[r2SCAN] hexagonal La-Mg-Al compound La2MgAl3 in P6_3/mmc, hexagonal: volume = 24 Å³ per atom
[r2SCAN+SOC] tetragonal Ti-In compound Ti5In in P4/mmm, tetragonal: volume = 18 Å³ per atom
[PET-OMAD-S+D3(BJ) (machine-learned potential)] chalcopyrite AgGaSe2 in I-42d, +0.8% uniaxial strain along [110]: volume = 24 Å³ per atom; vs expt.: unstrained AgGaSe2 (I-42d): volume 24.42 Å³/atom (diffraction)
[r2SCAN] trigonal chromium hafnium arsenide (CrHfAs2) in P-3m1, trigonal: volume = 18 Å³ per atom
[r2SCAN+U] triclinic MgMn6(PO4)6 in P1, triclinic: volume = 13 Å³ per atom
[r2SCAN] Fe9AsTe7 in P4mm: volume = 24 Å³ per atom
[rev-vdW-DF2] rhombohedral BaZnOSe in R3m, rhombohedral: volume = 23 Å³ per atom
[r2SCAN] orthorhombic Ta-Nb-W compound TaNb2W2 in Cmcm, orthorhombic: volume = 17 Å³ per atom
[r2SCAN+rVV10] monoclinic gold indium antimonide (AuInSb2) in P2/m, monoclinic: volume = 26 Å³ per atom
[revTPSS] ZrSiC2 in P3m1, at 10 GPa: volume = 13 Å³ per atom
[PBEsol] tetragonal magnesium zinc oxide (MgZnO2) in P4/mmm, tetragonal: volume = 10 Å³ per atom
[r2SCAN+rVV10] tetragonal zirconium titanium germanide (ZrTi2Ge) in P4_2/n, tetragonal: volume = 18 Å³ per atom
[SevenNet-0+D3(BJ) (machine-learned potential)] monoclinic SrMgPO4F in C2/c, monoclinic: volume = 12 Å³ per atom
[r2SCAN+rVV10] C8H11N3O4Zn in P-1: volume = 9 Å³ per atom
[r2SCAN] monoclinic platinum germanide (Pt5Ge2) in C2/c, monoclinic: volume = 16 Å³ per atom
[r2SCAN+rVV10] monoclinic rubidium copper silver phosphide (Rb4CuAgP2) in C2/m, monoclinic: volume = 29 Å³ per atom
[r2SCAN] K2CdZnF6 in Fm-3m: volume = 15 Å³ per atom
[r2SCAN+rVV10] monoclinic DyBiSbAsSe6 in P2_1/m, monoclinic: volume = 28 Å³ per atom
[PET-OMat-S (machine-learned potential)] orthorhombic Nb-Ir-Co compound NbIr2Co in Cmcm, orthorhombic: volume = 14 Å³ per atom
[r2SCAN] trigonal copper gallium aluminum oxide (Cu2GaAlO4) in P-3m1, trigonal: volume = 10 Å³ per atom
[r2SCAN+rVV10] tetragonal GdSbSe in P4/nmm, tetragonal: volume = 25 Å³ per atom
[r2SCAN] cubic sodium bismuth oxide (Na3BiO3) in I-43m, cubic: volume = 16 Å³ per atom
[r2SCAN+D3(BJ)] rhombohedral Na2SiSO6 in R3, rhombohedral: volume = 10 Å³ per atom
[r2SCAN+rVV10] orthorhombic K-Hg-Pb-Sn compound K6Hg3PbSn2 in Cmcm, orthorhombic: volume = 35 Å³ per atom
[r2SCAN] HfRuIrGa in F-43m: volume = 15 Å³ per atom
[r2SCAN] monoclinic uranium osmium silicide (U2Os3Si5) in C2/c, monoclinic: volume = 17 Å³ per atom
[r2SCAN+U] orthorhombic lead copper cobalt fluoride (PbCuCo2F8) in Cmmm, orthorhombic: volume = 14 Å³ per atom
[r2SCAN] orthorhombic molybdenum nickel silicide (MoNi2Si2) in Pbca, orthorhombic: volume = 12 Å³ per atom
[PBEsol] RuBi2O6 in C2/m: volume = 13 Å³ per atom
[r2SCAN+U] monoclinic barium uranium oxide (Ba3U4O12) in C2/m, monoclinic: volume = 18 Å³ per atom
[r2SCAN] cubic perovskite BaNpO3: volume = 17 Å³ per atom
[r2SCAN+U] LuNi0.5Mn0.5O3 in Pnma, orthorhombic, random alloy: volume = 11 Å³ per atom